DFT results

Al3PAs2 in Imm2, No. 44, 4 GPa by PBEsol -> lowest optical phonon at the zone centre (negative if imaginary) 84.99 cm⁻¹, mean lattice thermal conductivity at 300 K 41.76 W/(m K), mean lattice thermal conductivity at 300 K with a single isotope of each element 41.76 W/(m K)
B2 ZrRu in Pm-3m, No. 221 by B3LYP -> volume 17.7 Å³ per atom; vs experiment: volume 17.16 Å³/atom (diffraction)
CaCuGe in P-6m2, No. 187 by r²SCAN -> unscreened plasma energy of free electrons 5.24 eV, least unscreened plasma energy over polarisations 4.43 eV, lowest plasmon 2.18 eV, width of clear window above plasmon 0.20 eV, sunlight absorbed by an opaque piece 41 %
1L-ZrS2/chromium(110) interface by r²SCAN+rVV10 (remark: the sheet didn't stay whole) -> unrelaxed work of separation 3.017 J/m², spacing 1.806 Å, work function of the contact 4.925 eV, change of vacuum level on adding the sheet 0.161 eV
Ta3B2 in P4/mbm by r²SCAN -> rms displacement at 298 K (Ta, c) 0.043 Å, rms displacement at 298 K (Ta, perpendicular to c) 0.043 Å, rms displacement at 298 K (B, c) 0.063 Å, rms displacement at 298 K (B, perpendicular to c) 0.063 Å
Ti3PtAl2C in Fd-3m, No. 227 by r²SCAN -> colour CIELAB (L*) 75, colour CIELAB (a*) 3, colour CIELAB (b*) 6, colour CIELAB (C*) 7
WC-type MoN by AM05 -> density of states within about 0.4 eV of the Fermi level 0.537 states/eV per atom
GeTaS3 in Pnma, No. 62 by r²SCAN+rVV10 -> states at Fermi level with spin-orbit coupling 0.32 per eV per atom
N in place of Ge or Si at the interface of Ge on Si(001), 1.69×10¹⁴ per cm² by HSE06 (remark: another sort of site lies lower) -> segregation energy (from the interior of Si) -0.04 eV, segregation energy (from the interior of Ge) -0.48 eV, partition energy (inside Ge less inside Si) 0.44 eV
skutterudite CeFe4As12 by r²SCAN -> spin polarisation at Fermi level 100 %
Na2HfSi2O7 in P-1, No. 2, at 300 kelvin by r²SCAN -> frequency below which heat is carried in 100 nm grains (50%) 65 cm-1, frequency below which heat is carried in 100 nm grains (90%) 388 cm-1
Sc3AlO in Pm-3m, No. 221, ε_biax = +3% in the (111) plane by r²SCAN-L -> volume 17.4 Å³ per atom